Calculated properties

With r2SCAN, we obtain for AuGaLaZn2 in Imm2, No. 44 a Drude plasma frequency of 5.12 eV, a Fermi-surface rms average of v_F of 6.04 ×10⁵ m/s, a λ × ρ_0 of 12.6 ×10⁻¹⁶ Ω m², a minimum plasma energy ħω_p of 5.07 eV, a plasma frequency along the direction where it is highest of 5.15 eV and a resistivity–mean free path product along the best axis of 12.2 ×10⁻¹⁶ Ω m².

Calculations on COSc6Sn2 in Fm-3m, No. 225 with r2SCAN yield a Drude plasma frequency of 2.58 eV, a Fermi-surface rms average of v_F of 3.16 ×10⁵ m/s and a λ × ρ_0 of 25.5 ×10⁻¹⁶ Ω m².

Calculations on Sc2TiRh5B2 in P4/mbm with r2SCAN yield a Drude plasma frequency of 3.33 eV, a Fermi-surface rms average of v_F of 5.18 ×10⁵ m/s, a λ × ρ_0 of 23.9 ×10⁻¹⁶ Ω m², a minimum plasma energy ħω_p of 1.13 eV, a plasma frequency along the direction where it is highest of 5.55 eV and a resistivity–mean free path product along the best axis of 8.87 ×10⁻¹⁶ Ω m².

Calculations on AlCu2PdSc4 in R-3m, No. 166 with r2SCAN yield a Drude plasma frequency of 3.93 eV, a Fermi-surface rms average of v_F of 3.83 ×10⁵ m/s, a λ × ρ_0 of 13.1 ×10⁻¹⁶ Ω m², a minimum plasma energy ħω_p of 3.28 eV, a plasma frequency along the direction where it is highest of 4.22 eV and a resistivity–mean free path product along the best axis of 11.6 ×10⁻¹⁶ Ω m².

With r2SCAN, we obtain for Ca3In9Pd2 in Immm, No. 71 a Drude plasma frequency of 3.89 eV, a Fermi-surface rms average of v_F of 7.00 ×10⁵ m/s, a λ × ρ_0 of 23.7 ×10⁻¹⁶ Ω m², a minimum plasma energy ħω_p of 3.41 eV, a plasma frequency along the direction where it is highest of 4.17 eV and a resistivity–mean free path product along the best axis of 20.7 ×10⁻¹⁶ Ω m².

With r2SCAN, we obtain for CrNbP in P-62m, No. 189 a Drude plasma frequency of 1.83 eV, a Fermi-surface rms average of v_F of 1.82 ×10⁵ m/s, a λ × ρ_0 of 28.7 ×10⁻¹⁶ Ω m², a minimum plasma energy ħω_p of 1.67 eV, a plasma frequency along the direction where it is highest of 2.12 eV and a resistivity–mean free path product along the best axis of 21.8 ×10⁻¹⁶ Ω m².

With r2SCAN, we obtain for OsPtSc2 in Fm-3m, No. 225 a Drude plasma frequency of 3.53 eV, a Fermi-surface rms average of v_F of 6.21 ×10⁵ m/s and a λ × ρ_0 of 26.4 ×10⁻¹⁶ Ω m².

With r2SCAN, we obtain for tetragonal B2Mo2Ni a Drude plasma frequency of 4.24 eV, a Fermi-surface rms average of v_F of 4.28 ×10⁵ m/s, a λ × ρ_0 of 12.3 ×10⁻¹⁶ Ω m², a minimum plasma energy ħω_p of 3.95 eV, a plasma frequency along the direction where it is highest of 4.37 eV and a resistivity–mean free path product along the best axis of 11.6 ×10⁻¹⁶ Ω m².

With r2SCAN, we obtain for C2CuSSc4 in P-6m2, No. 187 a Drude plasma frequency of 2.34 eV, a Fermi-surface rms average of v_F of 2.89 ×10⁵ m/s, a λ × ρ_0 of 27.3 ×10⁻¹⁶ Ω m², a minimum plasma energy ħω_p of 1.02 eV, a plasma frequency along the direction where it is highest of 2.77 eV and a resistivity–mean free path product along the best axis of 19.8 ×10⁻¹⁶ Ω m².

Calculations on As4Mn2TiV in P2/m, No. 10 with r2SCAN yield a Drude plasma frequency of 3.28 eV, a Fermi-surface rms average of v_F of 3.90 ×10⁵ m/s, a λ × ρ_0 of 19.4 ×10⁻¹⁶ Ω m², a minimum plasma energy ħω_p of 2.90 eV, a plasma frequency along the direction where it is highest of 3.58 eV and a resistivity–mean free path product along the best axis of 16.3 ×10⁻¹⁶ Ω m².

Calculations on Ag3BaSr in Cmcm, No. 63 with r2SCAN yield a Drude plasma frequency of 3.66 eV, a Fermi-surface rms average of v_F of 5.87 ×10⁵ m/s, a λ × ρ_0 of 23.1 ×10⁻¹⁶ Ω m², a minimum plasma energy ħω_p of 3.23 eV, a plasma frequency along the direction where it is highest of 4.09 eV and a resistivity–mean free path product along the best axis of 18.6 ×10⁻¹⁶ Ω m².

Calculations on Ca2Pt2Sc in C2/c, No. 15 with r2SCAN yield a Drude plasma frequency of 2.97 eV, a Fermi-surface rms average of v_F of 3.89 ×10⁵ m/s, a λ × ρ_0 of 23.5 ×10⁻¹⁶ Ω m², a minimum plasma energy ħω_p of 2.44 eV, a plasma frequency along the direction where it is highest of 3.72 eV and a resistivity–mean free path product along the best axis of 15.8 ×10⁻¹⁶ Ω m².

With r2SCAN, we obtain for Y8RhIn3 in P63mc a Drude plasma frequency of 0.33 eV, a Fermi-surface rms average of v_F of 1.55 ×10⁵ m/s, a λ × ρ_0 of 792 ×10⁻¹⁶ Ω m², a minimum plasma energy ħω_p of 0.29 eV, a plasma frequency along the direction where it is highest of 0.35 eV and a resistivity–mean free path product along the best axis of 754 ×10⁻¹⁶ Ω m².

Calculations on PtAg2Zn6 in C2/c with r2SCAN yield a Drude plasma frequency of 6.87 eV, a Fermi-surface rms average of v_F of 10.7 ×10⁵ m/s, a λ × ρ_0 of 11.6 ×10⁻¹⁶ Ω m², a minimum plasma energy ħω_p of 6.50 eV, a plasma frequency along the direction where it is highest of 7.06 eV and a resistivity–mean free path product along the best axis of 11.0 ×10⁻¹⁶ Ω m².

Calculations on Al3Ga2Sr2 in C2/m, No. 12 with r2SCAN yield a Drude plasma frequency of 3.70 eV, a Fermi-surface rms average of v_F of 5.69 ×10⁵ m/s, a λ × ρ_0 of 22.0 ×10⁻¹⁶ Ω m², a minimum plasma energy ħω_p of 2.93 eV, a plasma frequency along the direction where it is highest of 4.26 eV and a resistivity–mean free path product along the best axis of 17.4 ×10⁻¹⁶ Ω m².

Calculations on Mg2Sc2Zn15 in R-3m, No. 166 with r2SCAN yield a Drude plasma frequency of 4.13 eV, a Fermi-surface rms average of v_F of 6.22 ×10⁵ m/s, a λ × ρ_0 of 19.1 ×10⁻¹⁶ Ω m², a minimum plasma energy ħω_p of 4.04 eV, a plasma frequency along the direction where it is highest of 4.30 eV and a resistivity–mean free path product along the best axis of 18.5 ×10⁻¹⁶ Ω m².

With r2SCAN, we obtain for Ba3Mg4Sn4 in Immm, No. 71 a Drude plasma frequency of 1.04 eV, a Fermi-surface rms average of v_F of 3.28 ×10⁵ m/s, a λ × ρ_0 of 175 ×10⁻¹⁶ Ω m², a minimum plasma energy ħω_p of 0.54 eV, a plasma frequency along the direction where it is highest of 1.48 eV and a resistivity–mean free path product along the best axis of 96.9 ×10⁻¹⁶ Ω m².

With r2SCAN, we obtain for Al2V6W in P-31m, No. 162 a Drude plasma frequency of 2.58 eV, a Fermi-surface rms average of v_F of 1.83 ×10⁵ m/s, a λ × ρ_0 of 14.7 ×10⁻¹⁶ Ω m², a minimum plasma energy ħω_p of 2.27 eV, a plasma frequency along the direction where it is highest of 3.11 eV and a resistivity–mean free path product along the best axis of 10.7 ×10⁻¹⁶ Ω m².

With r2SCAN, we obtain for Ru2WAl in Fm-3m a Drude plasma frequency of 3.99 eV, a Fermi-surface rms average of v_F of 3.16 ×10⁵ m/s, a λ × ρ_0 of 11.1 ×10⁻¹⁶ Ω m² and a spin polarisation of the current of 19 %.

With r²SCAN+rVV10, we obtain for Sn4Bi2P in R-3m a Drude plasma frequency of 5.09 eV, a Fermi-surface rms average of v_F of 9.01 ×10⁵ m/s, a λ × ρ_0 of 18.3 ×10⁻¹⁶ Ω m², a minimum plasma energy ħω_p of 3.87 eV, a plasma frequency along the direction where it is highest of 5.60 eV and a resistivity–mean free path product along the best axis of 15.4 ×10⁻¹⁶ Ω m².

Calculations on CrNiO6Pt in P-31c, No. 163 with r²SCAN+U yield a Drude plasma frequency of 1.54 eV, a Fermi-surface rms average of v_F of 1.70 ×10⁵ m/s, a λ × ρ_0 of 38.0 ×10⁻¹⁶ Ω m², a minimum plasma energy ħω_p of 0.96 eV, a plasma frequency along the direction where it is highest of 2.29 eV and a resistivity–mean free path product along the best axis of 18.1 ×10⁻¹⁶ Ω m².

With r2SCAN, we obtain for As4Ca3Ni4 in Pmmm, No. 47 a Drude plasma frequency of 2.57 eV, a Fermi-surface rms average of v_F of 2.91 ×10⁵ m/s, a λ × ρ_0 of 26.6 ×10⁻¹⁶ Ω m², a minimum plasma energy ħω_p of 2.19 eV, a plasma frequency along the direction where it is highest of 3.09 eV and a resistivity–mean free path product along the best axis of 18.1 ×10⁻¹⁶ Ω m².

With r²SCAN+rVV10, we obtain for NbSe2 in P63mc, No. 186 a Drude plasma frequency of 1.45 eV, a Fermi-surface rms average of v_F of 2.29 ×10⁵ m/s, a λ × ρ_0 of 64.7 ×10⁻¹⁶ Ω m², a minimum plasma energy ħω_p of 1.03 eV, a plasma frequency along the direction where it is highest of 1.62 eV and a resistivity–mean free path product along the best axis of 49.7 ×10⁻¹⁶ Ω m². As measured, NbSe2 (P63/mmc) has a plasma energy of 1.21 eV (along c, conductivity sum rule to 8).

Calculations on Ge3Mg6Sr2 in P-62m, No. 189 with r2SCAN yield a Drude plasma frequency of 2.36 eV, a Fermi-surface rms average of v_F of 4.23 ×10⁵ m/s, a λ × ρ_0 of 39.5 ×10⁻¹⁶ Ω m², a minimum plasma energy ħω_p of 1.71 eV, a plasma frequency along the direction where it is highest of 3.29 eV and a resistivity–mean free path product along the best axis of 21.3 ×10⁻¹⁶ Ω m².